Calculated properties

* interface of In0.4375Al0.5625As0.5625Sb0.4375 with In0.875Ga0.125As0.8125Sb0.1875, (001) orientation, at the in-plane lattice constant of GaSb: HSE06 with spin–orbit coupling conduction band discontinuity ΔEc (positive if higher in In0.875Ga0.125As0.8125Sb0.1875) -0.839 eV, valence band discontinuity ΔEv (positive if higher in In0.4375Al0.5625As0.5625Sb0.4375) -0.097 eV, calculated energy gap of In0.4375Al0.5625As0.5625Sb0.4375 1.082 eV, calculated energy gap of In0.875Ga0.125As0.8125Sb0.1875 0.147 eV
* CaPtAl in Pnma, elements: metals: r²SCAN energy cost of the most favourable interchange of two atoms of different species 1.58 eV
* OsIn3 in P42/mnm: PBEsol ΔHf 0.02 eV atom⁻¹
* TbBi2O4Cl in P4/mmm, temperature: 300 K: r²SCAN median group velocity of heat-carrying phonons along the direction of highest thermal conductivity 2.0 km s⁻¹, median lifetime of phonons carrying heat along the best-conducting direction 13 ps
* MnAgZn6 in P4/mmm: r²SCAN elastic stiffness constant C11 145 GPa, elastic stiffness constant C12 56.8 GPa, elastic stiffness constant C13 93.2 GPa, elastic stiffness constant C33 111 GPa, elastic stiffness constant C44 58.9 GPa, elastic stiffness constant C66 39.5 GPa
* Sr4AlNbO8 in P21/c, Li on the Sr site (Li_Sr), 4e Wyckoff site, (x, y, z) = (0.21, 0.22, 0.55): r2SCAN with HSE06 band edges (remark: further charges may be stable) unpaired electron number in the q = 0 state 1, unpaired electron number in the q = -1 state 0.00
* Mn4CoRu3 in P4/mmm: r²SCAN plasma frequency 4.23 eV, rms electron group velocity at EF 3.73 ×10⁵ m/s, interconnect figure of merit ρλ 11.6 ×10⁻¹⁶ Ω m², ωp,min 3.73 eV, largest principal value of ωp 4.46 eV, resistivity–mean free path product along the best axis 10.5 ×10⁻¹⁶ Ω m²
* CsZn4As2P in P4/mmm: r²SCAN distance to the convex hull 0.0 meV/atom, cohesive energy 2.38 eV atom⁻¹, density 5.29 g cm⁻³
* chalcopyrite copper indium telluride, Mg on the In site (Mg_In): HSE06 acceptor ionization energy (0/−) 0.04 eV, (0/−) CTL below the CBM 0.98 eV
* Ca5P3H in P63/mcm, ion: H, by: vacancy, directions: 1: r2SCAN+rVV10 (on a learned potential's structures, which DFT didn't relax again where its forces were small, with any size correction from that potential's own relaxations) H vacancy migration barrier along the lowest-energy path 0.42 eV
* Tl2CdTiO4 in Pmn21: r2SCAN+rVV10 average Bader volume of Tl 30.3 Å^3, average Bader volume of Cd 17.4 Å^3, average Bader volume of Ti 8.4 Å^3, average Bader volume of O 15.6 Å^3
* Nb2WPd in Cmmm: r²SCAN elastic stiffness constant C44 38.6 GPa, elastic stiffness constant C55 65.2 GPa, elastic stiffness constant C66 115 GPa
* YPtAl3 in I4mm: r²SCAN worst-axis ρ0λ 13.4 ×10⁻¹⁶ Ω m²
* Sr2AlSiP in P21/m: HSE06 with spin–orbit coupling thermopower of the undoped material at 600 K assuming DOS-proportional scattering 505 μV K⁻¹, thermopower of the undoped material at 900 K assuming DOS-proportional scattering 337 μV K⁻¹
* ZrCo2Cu in P4/mmm: r²SCAN electronic DOS at the Fermi energy 0.42 per eV per atom
* MgMnRh2 in P4/mmm: r²SCAN electronic DOS at the Fermi energy 0.55 per eV per atom
* LaAlTa2O8 in Cmmm: HSE06 mean atomic volume 12.4 Å³/atom
* Zr2Fe2In in Cmmm: r²SCAN worst-axis ρ0λ 49.7 ×10⁻¹⁶ Ω m²
* ordered Cd0.2Zn0.8S in P3m1: r2SCAN+rVV10 calculated bandgap energy 1.93 eV [expt.: Cd0.2Zn0.8S (alloy, F-43m): band gap 3.25 eV (film, 190 nm, optical absorption)]
* KI4 in P1: r2SCAN+rVV10 I 5p projected DOS at the Fermi level (states/eV per I atom) 0.18
* (110)-oriented TaPtAl surface in F-43m, terminated by TaPtAl over TaPtAl, from the bulk band edges: r²SCAN CBM depth below vacuum 4.10 eV
* Ca2Rh3PdSb4 in P-4m2: r²SCAN Pd quadrupolar coupling constant CQ (absolute value) 54.4 MHz, maximum palladium nuclear quadrupole resonance (NQR) frequency 16.3 MHz
* ordered Sn0.5Si3.5C in Cm: LAK calculated lowest direct band-gap energy E_dir 0.628 eV
* Na3Ni2SnO6 in P-1: r2SCAN+U conduction-band effective mass along the [110] axis 1.4 m_e, electron m* at 28° relative to [1−11] 14 m_e, electron m* at 12° relative to [1−1−1] 37 m_e